[DFT (r2SCAN)] YFeSi3 [No. 107] (remark: metallic, and in good metals electrons carry most of the heat): bulk over shear modulus = 1.77, longitudinal sound speed = 6.80 km/s, transverse sound speed = 3.86 km/s, mean sound speed = 4.29 km/s, Debye temperature = 511 K, minimum lattice thermal conductivity = 1.3 W/(m K)
[r2SCAN+rVV10] C8H7KO2Se [No. 14]: bulk over shear modulus = 1.99, longitudinal sound speed = 3.47 km/s, transverse sound speed = 1.90 km/s, mean sound speed = 2.12 km/s, Debye temperature = 281 K, minimum lattice thermal conductivity = 0.80 W/(m K)
[DFT (r2SCAN)] NbFe2Pd9 [No. 123] (remark: metallic, and in good metals electrons carry most of the heat): bulk over shear modulus = 2.38, longitudinal sound speed = 5.23 km/s, transverse sound speed = 2.72 km/s, mean sound speed = 3.04 km/s, Debye temperature = 369 K, minimum lattice thermal conductivity = 0.99 W/(m K)
[r2SCAN+rVV10] C8H16Au2N8Pt [No. 2]: bulk over shear modulus = 2.22, longitudinal sound speed = 2.74 km/s, transverse sound speed = 1.46 km/s, mean sound speed = 1.63 km/s, Debye temperature = 222 K, minimum lattice thermal conductivity = 0.66 W/(m K)
[DFT (r2SCAN)] K3RuO3 [No. 63]: bulk over shear modulus = 2.06, longitudinal sound speed = 4.25 km/s, transverse sound speed = 2.30 km/s, mean sound speed = 2.57 km/s, Debye temperature = 283 K, minimum lattice thermal conductivity = 0.67 W/(m K)
[DFT (r2SCAN)] Sr(BH4)2 [Pbcn]: bulk over shear modulus = 3.18, longitudinal sound speed = 4.39 km/s, transverse sound speed = 2.07 km/s, mean sound speed = 2.33 km/s, Debye temperature = 320 K, minimum lattice thermal conductivity = 1.0 W/(m K)
[DFT (r2SCAN)] Rh4GaSi3 [No. 146] (remark: metallic, and in good metals electrons carry most of the heat): bulk over shear modulus = 2.48, longitudinal sound speed = 5.76 km/s, transverse sound speed = 2.95 km/s, mean sound speed = 3.31 km/s, Debye temperature = 416 K, minimum lattice thermal conductivity = 1.2 W/(m K)
[DFT (r2SCAN)] AgTiTeO6 [C2/c]: bulk over shear modulus = 2.22, longitudinal sound speed = 5.18 km/s, transverse sound speed = 2.75 km/s, mean sound speed = 3.07 km/s, Debye temperature = 395 K, minimum lattice thermal conductivity = 1.1 W/(m K)
[DFT (r2SCAN)] La3Fe2Sn4 [No. 12] (remark: metallic, and in good metals electrons carry most of the heat): bulk over shear modulus = 2.05, longitudinal sound speed = 3.89 km/s, transverse sound speed = 2.11 km/s, mean sound speed = 2.36 km/s, Debye temperature = 236 K, minimum lattice thermal conductivity = 0.51 W/(m K)
[DFT (r2SCAN)] Cu4MnS5 [No. 82] (remark: metallic, and in good metals electrons carry most of the heat): bulk over shear modulus = 4.56, longitudinal sound speed = 4.85 km/s, transverse sound speed = 2.00 km/s, mean sound speed = 2.26 km/s, Debye temperature = 258 K, minimum lattice thermal conductivity = 0.72 W/(m K)
[DFT (r2SCAN)] CoRhZnGe [No. 216] (remark: metallic, and in good metals electrons carry most of the heat): bulk over shear modulus = 2.91, longitudinal sound speed = 5.24 km/s, transverse sound speed = 2.54 km/s, mean sound speed = 2.86 km/s, Debye temperature = 365 K, minimum lattice thermal conductivity = 1.1 W/(m K)
[DFT (r2SCAN)] Y8As3Se5 [R-3m] (remark: metallic, and in good metals electrons carry most of the heat): bulk over shear modulus = 1.60, longitudinal sound speed = 5.09 km/s, transverse sound speed = 2.97 km/s, mean sound speed = 3.30 km/s, Debye temperature = 339 K, minimum lattice thermal conductivity = 0.73 W/(m K)
[r2SCAN+rVV10] Al(OH)2I·2H2O [No. 15]: bulk over shear modulus = 2.31, longitudinal sound speed = 3.75 km/s, transverse sound speed = 1.97 km/s, mean sound speed = 2.20 km/s, Debye temperature = 288 K, minimum lattice thermal conductivity = 0.83 W/(m K)
[r2SCAN+U] Ba3Mn2O6 [No. 139]: bulk over shear modulus = 2.01, longitudinal sound speed = 5.34 km/s, transverse sound speed = 2.92 km/s, mean sound speed = 3.26 km/s, Debye temperature = 390 K, minimum lattice thermal conductivity = 1.0 W/(m K)
[DFT (r2SCAN)] Mg4Rh2GeSi [No. 187] (remark: metallic, and in good metals electrons carry most of the heat): bulk over shear modulus = 1.60, longitudinal sound speed = 6.05 km/s, transverse sound speed = 3.53 km/s, mean sound speed = 3.92 km/s, Debye temperature = 454 K, minimum lattice thermal conductivity = 1.1 W/(m K)
[DFT (r2SCAN)] Zr3PtAl3 [No. 63] (remark: metallic, and in good metals electrons carry most of the heat): bulk over shear modulus = 2.00, longitudinal sound speed = 5.57 km/s, transverse sound speed = 3.05 km/s, mean sound speed = 3.40 km/s, Debye temperature = 381 K, minimum lattice thermal conductivity = 0.92 W/(m K)
[DFT (r2SCAN)] CaCu2O2 [No. 141]: bulk over shear modulus = 2.97, longitudinal sound speed = 5.12 km/s, transverse sound speed = 2.47 km/s, mean sound speed = 2.78 km/s, Debye temperature = 351 K, minimum lattice thermal conductivity = 1.0 W/(m K)
[DFT (r2SCAN)] Cs2AgH3 [No. 15]: bulk over shear modulus = 2.23, longitudinal sound speed = 2.10 km/s, transverse sound speed = 1.11 km/s, mean sound speed = 1.24 km/s, Debye temperature = 125 K, minimum lattice thermal conductivity = 0.27 W/(m K)
[r2SCAN+rVV10] ZrF [No. 166] (remark: metallic, and in good metals electrons carry most of the heat): bulk over shear modulus = 2.10, longitudinal sound speed = 4.27 km/s, transverse sound speed = 2.31 km/s, mean sound speed = 2.58 km/s, Debye temperature = 302 K, minimum lattice thermal conductivity = 0.77 W/(m K)
[DFT (r2SCAN)] MgTiO3 perovskite [No. 62]: bulk over shear modulus = 1.71, longitudinal sound speed = 9.38 km/s, transverse sound speed = 5.38 km/s, mean sound speed = 5.97 km/s, Debye temperature = 830 K, minimum lattice thermal conductivity = 2.4 W/(m K); vs measured: MgTiO3 (R-3): Debye temperature = 687 K (from elastic constants, from the density and sound velocities measured by Liebermann); MgTiO3 (ilmenite structure, R-3): longitudinal speed of sound = 8.38 km/s (polycrystal), transverse speed of sound = 4.49 km/s (polycrystal)
[DFT (r2SCAN)] NbRu3P2 [No. 26] (remark: metallic, and in good metals electrons carry most of the heat): bulk over shear modulus = 2.57, longitudinal sound speed = 6.52 km/s, transverse sound speed = 3.30 km/s, mean sound speed = 3.70 km/s, Debye temperature = 461 K, minimum lattice thermal conductivity = 1.3 W/(m K)
[DFT (r2SCAN)] LaAgAuIn [No. 216] (remark: metallic, and in good metals electrons carry most of the heat): bulk over shear modulus = 4.38, longitudinal sound speed = 3.21 km/s, transverse sound speed = 1.34 km/s, mean sound speed = 1.52 km/s, Debye temperature = 159 K, minimum lattice thermal conductivity = 0.40 W/(m K)
[r2SCAN+U+rVV10] MnInBr3 [No. 62]: bulk over shear modulus = 1.92, longitudinal sound speed = 2.80 km/s, transverse sound speed = 1.55 km/s, mean sound speed = 1.73 km/s, Debye temperature = 169 K, minimum lattice thermal conductivity = 0.35 W/(m K)
[DFT (r2SCAN)] Ti3Te [Pm-3m] (remark: metallic, and in good metals electrons carry most of the heat): bulk over shear modulus = 3.27, longitudinal sound speed = 4.96 km/s, transverse sound speed = 2.31 km/s, mean sound speed = 2.60 km/s, Debye temperature = 297 K, minimum lattice thermal conductivity = 0.78 W/(m K)